Computed values

formula & space group & case & experiment & theory & remark & result \\
\hline
R-3m PtTe(0001) on R-3 CaPdF6(01-12) & - & - & - & r2SCAN+rVV10 & this method failed a lab check: work of separation & W_sep 0.34 J/m^2 \\
Pd2AgCu3 & P4/mmm, No. 123 & - & - & r2SCAN meta-GGA & - & density of states within about 0.4 eV of the Fermi energy 0.286 states/eV per atom \\
BiInSn2Se5 & Cmc21, No. 36 & - & - & r2SCAN+rVV10 & - & number of electrons in occupied 6s states per Bi atom 2.0; Bi 6s-band center vs. VBM (occupied states) -10.28 eV; number of electrons in occupied 6p states per Bi atom 2.3; number of electrons in occupied 5s states per In atom 1.0; In 5s-band center vs. VBM (occupied states) -6.29 eV; number of electrons in occupied 5p states per In atom 1.6 \\
copper iron sulfide & I-42d, No. 122 & - & ordered moment = 3.57 μB (chalcopyrite, tetragonal, for Fe, 4.2 K, powder neutron diffraction) & revTPSS & - & local spin moment on Fe 3.07 μ_B \\
Heusler Co2TiAl (110) surface & - & - & - & r2SCAN meta-GGA & - & E_surf 2.54 J/m^2 \\
BaPdGe2 & R-3m & - & - & r2SCAN meta-GGA & - & bulk modulus 67 GPa \\
Al7P3As4 & R3m, No. 160 & neutral Al-site vacancy (site 1 of 7), 56-atom supercell, referenced to the pure elements & - & BEEF-vdW & doubtful: it includes the strain energy of another functional's geometry & defect formation energy 3.75 eV \\
Hg·NH3 & Aem2, No. 39 & - & - & r2SCAN+rVV10 & - & bare plasma frequency ωpl 2.25 eV; Fermi-surface rms average of vF 6.69 ×10⁵ m/s; product of resistivity and mean free path 70.2 ×10⁻¹⁶ Ω m²; lowest free-carrier plasma energy 0.13 eV; highest plasma frequency ωp in any direction 2.86 eV; electrical resistivity times electron mean free path (ρ·λ) for transport along the best axis 44.4 ×10⁻¹⁶ Ω m² \\
YbBiO4 & P2/c, No. 13 & - & - & r2SCAN meta-GGA & - & band gap pressure coefficient -2.0 meV/GPa; theoretical ∂Eg/∂(ln V) 0.27 eV; theoretical hydrostatic deformation potential of the lowest direct gap (dE/d ln V) 0.52 eV; logarithmic derivative of the magnetic moment with respect to volume 0.03; bulk modulus 134 GPa \\
KBiGe2Cl8 & P-1, No. 2 & - & - & r2SCAN+rVV10 & - & abs(CQ) for Bi 158 MHz; highest nuclear quadrupole resonance frequency of bismuth 25.1 MHz; electric field gradient Vzz at Ge -11.6 ×10²¹ V/m²; ηQ(Ge) 0.39; abs(CQ) for Ge 55.2 MHz; highest nuclear quadrupole resonance frequency of germanium 9.08 MHz \\
Ti2MnSi2 & Immm, No. 71 & - & - & r2SCAN meta-GGA & - & heat of formation -0.67 eV atom⁻¹ \\
In2SnSiP4 & Fmm2 & - & - & r2SCAN meta-GGA & - & electric field gradient Vzz at In -5.77 ×10²¹ V/m²; ηQ(In) 0.23; abs(CQ) for In 108 MHz; highest nuclear quadrupole resonance frequency of indium 17.9 MHz; electric field gradient Vzz at Sn -5.94 ×10²¹ V/m²; ηQ(Sn) 0.11 \\
NiAlP & F-43m, No. 216 & - & - & r2SCAN meta-GGA & - & partial DOS of Ni 3d states at EF per eV and Ni atom 0.21; partial DOS of Al 3p states at EF per eV and Al atom 0.015; partial DOS of P 3p states at EF per eV and P atom 0.070 \\
CaLa5S8 & I-4, No. 82 & - & - & r2SCAN meta-GGA & metallic, and in good metals electrons carry most of the heat & Pugh ratio (K/G) 2.13; longitudinal wave velocity 4.86 km s⁻¹; S-wave velocity VS 2.61 km s⁻¹; Debye velocity 2.91 km s⁻¹; Debye temperature (ΘD) 302 K; amorphous limit of the lattice thermal conductivity 0.68 W/(m K) \\
ordered CdSn0.5Si0.5N2 (120) surface & Pmn21, No. 31 & - & - & r2SCAN meta-GGA & - & E_surf 1.40 J/m^2 \\
WTi3O8 & Immm, No. 71 & (001)-plane biaxial strain: +1.2% & - & r2SCAN meta-GGA & doubtful: the average over energy may be far from the value at the Fermi level itself, and can even change the other way & density of states within about 0.4 eV of the Fermi energy 0.385 states/eV per atom \\
BaInAs & Pnma, No. 62 & - & - & r2SCAN+rVV10 & - & rigidity modulus 24.9 GPa; modulus of elasticity 61.9 GPa; Poisson's coefficient ν 0.24; density 5.73 g/cm^3; bulk modulus 40.1 GPa; universal anisotropy factor AU 0.09 \\
C16H4Cl4N4 & P-1, No. 2 & +1% biaxial (010) strain at constant perpendicular cell length & - & r2SCAN+D3(BJ)-ATM & doubtful & harmonic mean of the directional hole effective masses 1.356 m0 \\
Sc2Ir & Pnma, No. 62 & - & - & r2SCAN meta-GGA & - & (ρλ)_max (worst transport axis) 20.1 ×10⁻¹⁶ Ω m² \\
La2Pd4Ge3As & P4mm & - & - & r2SCAN meta-GGA & - & σ_abs/V for a small spherical nanoparticle in water at λ = 400–700 nm 21 μm²/μm³; σ_abs/V for a small spherical nanoparticle in water at λ = 700–1350 nm 8.8 μm²/μm³ \\
PaSi3 & Pm-3m, No. 221 & - & - & DFT (PBEsol) & - & average volume per atom 16.9 Å3/atom \\
CaMgIn (10-10) surface & P-62m, No. 189 & thickness t = 6.9 Å & - & r2SCAN meta-GGA & doubtful & density of states within about 0.2 eV of the Fermi energy 0.767 states/eV per atom \\
TaNb2Zn & P4mm, No. 99 & - & - & r2SCAN meta-GGA & metallic, and in good metals electrons carry most of the heat & Pugh ratio (K/G) 3.25; longitudinal wave velocity 4.74 km s⁻¹; S-wave velocity VS 2.22 km s⁻¹; Debye velocity 2.49 km s⁻¹; Debye temperature (ΘD) 289 K; amorphous limit of the lattice thermal conductivity 0.77 W/(m K) \\
InMn2Rh3 & P4/mmm, No. 123 & - & - & LAK & doubtful & RI at 589 nm 2.881 \\
Cr3C & Pnma, No. 62 & - & - & r2SCAN meta-GGA & - & phonon cutoff frequency 676 1/cm; mean vibrational frequency 324 1/cm; first-moment Debye temperature 622 K; largest phonon band gap 119 1/cm; zero-point energy (ZPE) 60.3 meV per atom; constant-volume specific heat (Cv, 298 K) 0.478 J g⁻¹ K⁻¹ \\
YScAu4 & P4/mmm, No. 123 & - & - & r2SCAN meta-GGA & - & mean imaginary dielectric constant ε₂ due to interband transitions at wavelengths of 800 to 2500 nm 11 \\
Sc3BrCl7 & Cm, No. 8 & - & - & r2SCAN+rVV10 & - & partial DOS of Sc 3d states at EF per eV and Sc atom 1.35; partial DOS of Br 4p states at EF per eV and Br atom 0.065; partial DOS of Cl 3p states at EF per eV and Cl atom 0.044 \\
Rh2NbSi & P4/mmm, No. 123 & - & - & r2SCAN meta-GGA & - & real part of the relative permittivity at 633 nm 1.1; imaginary part of the dielectric function at 633 nm 23 \\
CaPd4Ag & F-43m, No. 216 & - & - & r2SCAN meta-GGA & - & number of electrons in occupied 4d states per Pd atom 9.4; band center ε_4d − EF of occupied Pd states -2.63 eV; number of electrons in occupied 4d states per Ag atom 9.9; band center ε_4d − EF of occupied Ag states -4.22 eV \\
CaAuLi & Imm2 & at 6 GPa & - & DFT (PBEsol) & - & density of states within about 0.2 eV of the Fermi energy 0.461 states/eV per atom \\
AcMg2Pt & Cmcm, No. 63 & - & - & r2SCAN meta-GGA & - & number of electrons in occupied 6d states per Ac atom 2.8; band center ε_6d − EF of occupied Ac states -2.19 eV; number of electrons in occupied 5f states per Ac atom 0.5; band center ε_5f − EF of occupied Ac states -2.05 eV; number of electrons in occupied 5d states per Pt atom 9.2; band center ε_5d − EF of occupied Pt states -3.44 eV \\
PdAg4Zn15 & P4/mmm, No. 123 & - & - & r2SCAN meta-GGA & - & width of the photon-energy range with hyperbolic dispersion 0.00 eV; mean imaginary dielectric constant ε₂ due to interband transitions at wavelengths of 800 to 2500 nm 24 \\